TbTe (Fm-3m, Z = 4, diffraction) | measured | volume of the unit cell 231 Å³
Cs2NaMnF6 (cubic elpasolite, Fm-3m, 40 atoms per cell, high-pressure form) | measured | volume of the unit cell 673 Å³
BaNi9P5 (P63/mmc, Z = 2) | measured | volume of the unit cell 402 Å³
YS (cubic, Fm-3m, Z = 4) | measured | volume of the unit cell 166 Å³
HgTe (F-43m, Z = 4) | measured | volume of the unit cell 265 Å³
Li (bcc, Im-3m, 2 atoms per cell, 298 K) | measured | volume of the unit cell 43 Å³
ZnO (wurtzite, P63mc, 4 atoms per cell, ceramic, synchrotron powder XRD) | measured | volume of the unit cell 48 Å³
C10H8Br4CuN2 (P-1, Z = 1, 85 K, diffraction) | measured | volume of the unit cell 346 Å³